DFT results

When monoclinic NaPa2TaO8 in #5 is calculated with r²SCAN+rVV10, the calculated band-gap energy is 3.4 eV.

When wurtzite AlAs in P63mc is calculated with HSE, the calculated band-gap energy is 2.4 eV. As measured, AlAs (F-43m) has a band gap of 2.2 eV (298 K).

We ran r²SCAN+rVV10 on ZnBe3Se4 in P-43m and found that its calculated band-gap energy is 3.1 eV.

When monoclinic CaMgZr2N4 in #10 is calculated with DD-r²SCANH with spin-orbit coupling, the calculated band-gap energy is 1.8 eV.

When tetragonal KLi2BN2 in #139 is calculated with HSE, the calculated band-gap energy is 4.5 eV.

When spinel MgIn2Se4 is calculated with HSE, the calculated band-gap energy is 1.8 eV.

When monoclinic Li3InCl6 is calculated with HSE, the calculated band-gap energy is 5.2 eV.

When tetragonal SrPbTi2O6 in #123 is calculated with LDA, the calculated band-gap energy is 1.8 eV. When Pb0.5Sr0.5TiO3 (alloy) is measured, the optical gap is 3.55 eV (film).

When Na2TeO4 in C2/m is calculated with r²SCAN, the calculated band-gap energy is 2.4 eV.

We ran LAK on rhombohedral CdSnPAs in #160 and found that its calculated band-gap energy is 0.0 eV.

When cinnabar (HgS) is calculated with HSE, the calculated band-gap energy is 2.5 eV. Experimentally, HgS (P3221) has a band gap of 2.0 eV.

When monoclinic BeAl2O4 in #11 is calculated with HSE06+D4, the calculated band-gap energy is 6.1 eV. In experiments on BeAl2O4 (chrysoberyl, Pnma), the band gap is 9.0 eV (single crystal).

We ran GGA-PBEsol on monoclinic FeNi5O6 in #12 (remark: not the ground state) and found that its calculated band-gap energy is 0.0 eV.

We ran HSE on trigonal AlMoO4(IO3) in #143 and found that its calculated band-gap energy is 5.2 eV.

We ran HSE on monoclinic LaICl2 in #11 and found that its calculated band-gap energy is 4.1 eV.

When tetragonal MgGaAl in #141 is calculated with r²SCAN, the calculated band-gap energy is 0.0 eV.